DFT results

r2SCAN + SOC gives electrons in Cs₃HSe₂O₈ phase III a maximum PF/τ at 300 K of 3.0 ×10¹⁰ W/(m K² s), a maximum PF/τ at 600 K of 8.2 ×10¹⁰ W/(m K² s) and a maximum PF/τ at 900 K of 14 ×10¹⁰ W/(m K² s).

TASK gives the (010) surface of PbHfO3 [P21/m] (5.1 Å film) a surface IP of 5.6 eV.

r2SCAN meta-GGA gives SrW6S8 [R-3] an interband imaginary permittivity ε″ at 3 eV of 11 and an interband imaginary permittivity ε″ at 5 eV of 9.5.

PET-OMAD-S (machine-learned potential) gives P2 Sc1 Y2 Zr1 [Immm] a lowest zone-centre optic mode frequency (negative when imaginary) of 130.4 cm-1.

r2SCAN meta-GGA predicts that BaPdO3 [C2/m] has an E_hull of 16 meV atom⁻¹, an atomization energy per atom of 4.58 eV atom⁻¹ and a crystal density of 6.49 g/cm3.

r2SCAN+rVV10 predicts that C₁₂H₃₀O₂₄Sm₂ [P-1] has a formation energy from the elements of -1.1 eV atom⁻¹.

r2SCAN meta-GGA predicts that garnet-type CGGG has a per-atom electron population of the occupied Ge(4p) states of 1.0, a band center ε_4p − E_VBM of occupied Ge states of -3.54 eV, a per-atom electron population of the occupied O(2p) states of 5.1 and a band center ε_2p − E_VBM of occupied O states of -1.84 eV.

r2SCAN+U gives F7 Fe2 Ra1 [P-1] a mean Ra Bader volume of 26.8 Å^3, a mean Fe Bader volume of 8.4 Å^3 and a mean F Bader volume of 13.7 Å^3.

HSE06 hybrid DFT predicts that Bi1 Cl1 H4 [P2₁/m] has a computed minimum direct energy gap of 0.84 eV and a computed energy gap including spin-orbit interaction of 0.00 eV.

r2SCAN+rVV10 predicts that Sn(100) on an IrO₂(100) substrate has a film–substrate separation of 1.56 Å.

r2SCAN meta-GGA gives K2 O6 Pa1 Ta1 [P4mm] an E_hull of 18 meV atom⁻¹, an atomization energy per atom of 6.44 eV atom⁻¹, a crystal density of 6.57 g/cm3 and a formation energy with SOC of -3.139 eV atom⁻¹.

r2SCAN + SOC predicts that holes in ZrP2O6F2 [P-3m1] has a Seebeck coefficient at 300 K and a carrier concentration of 1e+18 cm⁻³ of 652 μV K⁻¹, a Seebeck coefficient at 300 K and a carrier concentration of 1e+19 cm⁻³ of 454 μV K⁻¹, a Seebeck coefficient at 300 K and a carrier concentration of 1e+20 cm⁻³ of 257 μV K⁻¹ and a Seebeck coefficient at 300 K and a carrier concentration of 1e+21 cm⁻³ of 78 μV K⁻¹.

HSE06 hybrid DFT gives Co4 Ni1 Si9 W1 [R3m] (uniaxially strained by -3.6% along [1-100]) a computed bandgap energy of 0.0 eV.

AMSET without the carriers' screening of phonons (r2SCAN's bands fitted to HSE06's, with spin-orbit coupling) gives trilithium arsenide (Li₃As) [P6₃/mmc] a relative contribution of polar optical phonons to electron scattering in the pure crystal at 600 K of 98 %, an AMSET peak σS² along the most favourable axis divided by σS² along the least favourable axis at equal n-type doping and 600 K of 1.5, an n-type PF_max at 600 K (AMSET, best axis) of 11.2 μW/(cm K²), a σ (AMSET, ne = 10¹⁹ cm⁻³, T = 600 K) of 76 S/cm and an AMSET-calculated mobility at 600 K for an electron concentration of 10¹⁹ cm⁻³ of 48 cm²/Vs.

Stillinger-Weber (force field) gives zinc-blende cadmium(II) selenide [F-43m] (uniaxially strained by +1.5% along [111]) an atomic volume of 28 Å³ per atom. In experiments on unstrained CdSe (P63mc), the volume is 28.05 Å³/atom (diffraction).

r2SCAN+rVV10 predicts that the cubic Pt(100)/tetragonal Cu₂CdGeSe₄(001) interface has a shortest nearest-neighbor distance across the interface of 2.42 Å and a potential step due to the interface dipole of 1.26 eV.